Simulation summary

Formula	Symmetry	Case	Method	Remark	Result	experiment
orthorhombic WLiSbO₆	Pbcn	-	HSE06	-	theoretical band gap 4.2 eV	-
non-crystalline In₀.₅₁Zn₀.₄₉O₁.₂₅₅	-	-	r²SCAN+rVV10	a learned potential made the glass	density 6.246 g/cm³; Young's modulus 98.950 GPa; mean coordination of the cations 4.830; mean bond length 2.087 Å; formation energy -1.659 eV/atom	-
InCr5S8	C2/m	-	r2SCAN	-	net magnetic moment 0.0 μB/atom	-
monoclinic ordered NiGe₀.₂₅Si₀.₇₅	P2₁/m	-	r2SCAN	-	density 6.64 g/cm³; energy above competing phases 23 meV/atom; cohesive energy 4.97 eV/atom; states at Fermi level 0.26 per eV per atom	-
orthorhombic K₃SbS₄	Cmc2₁	-	optB86b-vdW	-	lattice constant a 10.597 Å; lattice constant b 11.199 Å; lattice constant c 7.645 Å	a = 10.712, b = 11.289, c = 7.705 Å (diffraction, on the paper's own axes)
AgCrHfSe4	Imma	-	r²SCAN and PBEsol+U	-	highest polar longitudinal frequency 265 cm-1	-
Mg2PdAu6	C2/m	-	r2SCAN	-	volume 17 Å³/atom	-
Bi₂O₂Te₀.₇₅Se₀.₂₅	I4/mmm	random solid solution	r2SCAN	-	volume 20 Å³/atom	-
tetragonal TaTiAlO₆	P4₂nm	-	r2SCAN	-	hole mass (in the ab plane) 1.7 m_e; hole mass (along c) 2.4 m_e	-
orthorhombic Ru₂GdB₂	Fddd	-	HSEsol	-	density of states within about 0.2 eV of the Fermi level 0.251 states/eV per atom; spin polarisation near the Fermi level 12.00 %; largest spin moment on one atom 7.065 μB	-
orthorhombic Zr₂ZnCaN₄	Cmcm	-	r2SCAN	-	bulk modulus 164 GPa	-
orthorhombic Ni₂PtFe₃	Pmma	-	TM	-	net magnetic moment 1.6 μB/atom	-